Computed values

[GGA-PBEsol] Cs1 Sb1 Zn1 (R3m): bulk modulus = 24 GPa
[r2SCAN+U] mariinskite (beryllium chromite): bulk modulus = 222 GPa
[LDA, under hydrostatic pressure] scheelite-type BaMoO4 (I41/a): bulk modulus = 71 GPa [lab value: bulk modulus 56 GPa (scheelite, high-pressure synchrotron powder X-ray diffraction)]
[GGA-PBEsol] Zn2STe (P3m1): bulk modulus = 60 GPa
[r2SCAN+U+rVV10] C4H12CoO9 (Cc): bulk modulus = 25 GPa
[r2SCAN+rVV10] YAlSe3 (Pm): bulk modulus = 33 GPa
[MACE-MPA-0 (machine-learned potential)] Fe3 Hf1 Sb2 Ti1 (R3m): bulk modulus = 176 GPa
[GGA-PBEsol] Ba1 La2 Se3 (P-3m1): bulk modulus = 63 GPa
[r²SCAN] Al3 Pd2 Sc1 (P6/mmm): bulk modulus = 128 GPa
[r²SCAN] Zr2Ir (I4/mcm): bulk modulus = 140 GPa
[r²SCAN] B2 Cr1 Nb2 (P4/mbm): bulk modulus = 268 GPa
[r²SCAN] α-aluminum trihydride: bulk modulus = 38 GPa [lab value: bulk modulus 40 GPa]
[SevenNet-0 (machine-learned potential)] Cr7 Ir1 (P4/mmm): bulk modulus = 233 GPa
[r²SCAN] SrIn6Sn2 (P-3m1): bulk modulus = 39 GPa
[r²SCAN] Pt2 Sn2 Sr1 (P21/m): bulk modulus = 96 GPa
[r²SCAN] Sc1 Te2 Y1 (R-3m): bulk modulus = 66 GPa
[r²SCAN] Co12 Nd2 P7 (P-6): bulk modulus = 191 GPa
[r²SCAN] Al1 Ga3 Y3 (C2/m): bulk modulus = 76 GPa
[r²SCAN] Ruddlesden–Popper NaNdTiO4 (P4/nmm): bulk modulus = 126 GPa
[PET-MAD-S 1.6 (machine-learned potential)] ordered InP0.2As0.4Sb0.4 (C2/m): bulk modulus = 56 GPa
[PET-OMat-S (machine-learned potential)] ordered Hg0.4Cd0.6S0.4Te0.6 (R3m): bulk modulus = 38 GPa
[r²SCAN] Cu1 Ga1 Rh2 (Fm-3m): bulk modulus = 216 GPa
[r²SCAN] Co3 Ni4 Pd1 (C2/m): bulk modulus = 206 GPa
[r²SCAN] ZrCu4Ag (F-43m): bulk modulus = 152 GPa
[r²SCAN] B6 Ba2 O12 Zn1 (P-1): bulk modulus = 46 GPa
[r²SCAN] MnAu7 (Fm-3m): bulk modulus = 144 GPa
[r2SCAN+rVV10] Ba5 Bi1 P2 (I4/mcm): bulk modulus = 29 GPa
[r2SCAN+rVV10] MgCr2S4 (magnesium thiochromite) (P-3m1): bulk modulus = 54 GPa
[r²SCAN] Cu1 In3 La3 Rh2 (P-62m): bulk modulus = 82 GPa
[r²SCAN] Ag2 Al7 Sr3 (R-3m): bulk modulus = 62 GPa
[SevenNet-0 (machine-learned potential)] Al1 Co2 Ni2 (C2/m): bulk modulus = 197 GPa
[r²SCAN] B1 Ir3 Y1 (Pm-3m): bulk modulus = 236 GPa